Computed values

At the PBE level, gamma-TiAl shows a density of states within about 0.4 eV of the Fermi level of 0.886 states/eV per atom.
At the PBE level, Ta2Ir7B [Cm] shows a volume of 14.3 Å³/atom.
According to PBEsol+DMFT at 600 K with a fixed double counting, Ti2FeRh [Fm-3m] (double counting: fixed, kelvin: 600) has a magnetic ions' share of the states at the poorer edge of the gap by DMFT, taken as 0 if there is no gap or a wide band sets it of 0.0 %.
According to PBE, SrMoSiN4 [I-4] has an energy above competing phases of 2 meV/atom.
At the SCAN level, neutral interstitial O in WMoS2Se2 [P-6m2] (24-atom cell, μi = μi(pure element)) (remark: doubtful: it includes the strain energy of another functional's geometry) shows a formation energy of 0.93 eV.
At the LDA level, NiAs-type SnCu shows a density of states within about 0.2 eV of the Fermi level of 0.321 states/eV per atom and a mean Fermi velocity of 11.19 10⁵ m/s.
According to LDA, of the electrons alone, at long wavelengths, Rb2UZrO6 [Fm-3m] has a refractive index of 2.285 and a birefringence of 0.000.
At the WC level, WMo3S8 [P-6m2] shows a calculated smallest direct gap of 1.565 eV.
According to r2SCAN, LiLa2RuO6 [P21/c] has a largest atomic moment of 1.55 μB, a magnetisation of 0.00 T and a lead of parallel spins over the best other order of -17.9 meV per magnetic atom. Measurements on LiLa2RuO6 (P21/c) find an ordered moment of 2.2 μB (for Ru, give or take 0.2, by neutron diffraction).
At the r2SCAN level, BaPb2F6 [P-3m1] shows a volume of 18.1 Å³/atom.
According to r2SCAN, for one domain at 0 K, Ca2ScNbO6 [R3] has a size of the longitudinal piezoelectric coefficient d along c of 18.0 pC/N.
At the HSE06@PBE level, the neutral Zr self-interstitial in HfZrO4 [I41/a] (supercell of 24 atoms) shows a calculated widest gap near the Fermi level of 2.910 eV and a calculated gap between filled and empty levels of 1.254 eV.
At the PBE+D3 level, Al3P2Sb [I-4m2] (+0.8% (001) biaxial strain) (remark: doubtful) shows a hole mass (harmonic mean over directions) of 0.275 m_e.
According to PBEsol, defect chalcopyrite CdIn2Te4 [I-4] has a bulk modulus of 26 GPa.
At the r2SCAN level, BeSb2 [C2221] shows a formation energy of 0.04 eV/atom.
According to PBE, Zr3Zn [Pm-3m] has a volume of 20.6 Å³/atom.
At the PBEsol, at 300 K with vibrations level, NaZr3TiN5 [C2/m] shows a volume at 300 K with vibrations by PBEsol of 11.44 Å³ per atom.
At the r2SCAN+rVV10 level, the (001) surface of CsLaBe4N4 [P4/mbm] shows a surface energy of 0.47 J/m2.
According to PBEsol, HfAu2Al [Fm-3m] has a density of states within about 0.2 eV of the Fermi level of 0.307 states/eV per atom, a shear modulus (Hill average) of 25.49 GPa, a Young's modulus (Hill average) of 72.63 GPa, an elastic constant C11 of 175.4 GPa, an elastic constant C12 of 152.6 GPa and an elastic constant C44 of 43.28 GPa.
According to r2SCAN+rVV10, KBaBi [P63/mmc] has a net magnetic moment of 0.00 μB/atom.
At the PBE level, ZrCu4Cd [F-43m] shows a density of 8.59 g/cm³, a cohesive energy of 3.66 eV/atom and a states at Fermi level of 0.18 per eV per atom.
At the r2SCAN level, Nd3CuSnS7 [P63] shows a volume of 22.8 Å³/atom.
According to r2SCAN, CsLiNpSe2S [Cmcm] has a density of 5.36 g/cm³ and a cohesive energy of 4.15 eV/atom.
According to r2SCAN, c-BP has a hole mass (harmonic mean over directions) of 0.259 m_e.
According to PBEsol, B1 NbC (-1.6% (001) biaxial strain) has a density of 8.115 g/cm³, a mean distance to the nearest neighbour of 2.189 Å, a shortest distance from Nb to its first shell of neighbours of 2.189 Å, a longest distance from Nb to its first shell of neighbours of 2.239 Å and a strain normal to the (001) plane of 0.650 %. Experimentally, unstrained NbC (Fm-3m) has a density of 7.8 g/cm³ (298 K).
According to DD-r2SCANH with spin-orbit coupling, RaBaSn2O6 [P4/mmm] has a calculated band gap of 3.24 eV.
At the r2SCAN level, tetragonal NdVO4 shows a density of 4.93 g/cm³ and an energy above competing phases of -252 meV/atom.
At the r2SCAN+U level, KFeAsO4 [R-3] shows a density of 3.61 g/cm³.
According to r2SCAN+rVV10, from the optical spectrum, BaMg4Hg5 [P4/mmm] has a plasma energy of the free electrons of 6.29 eV.
At the PBEsol level, VO2F [Pc] shows a density of 3.30 g/cm³.
According to PBEsol, Zn2SeTe [P-4m2] has a volume of 25.1 Å³/atom.
At the AM05+SOC level, cassiterite (SnO2) shows a volume of 12.2 Å³/atom. As measured, it has a volume of 11.92 Å³/atom (diffraction).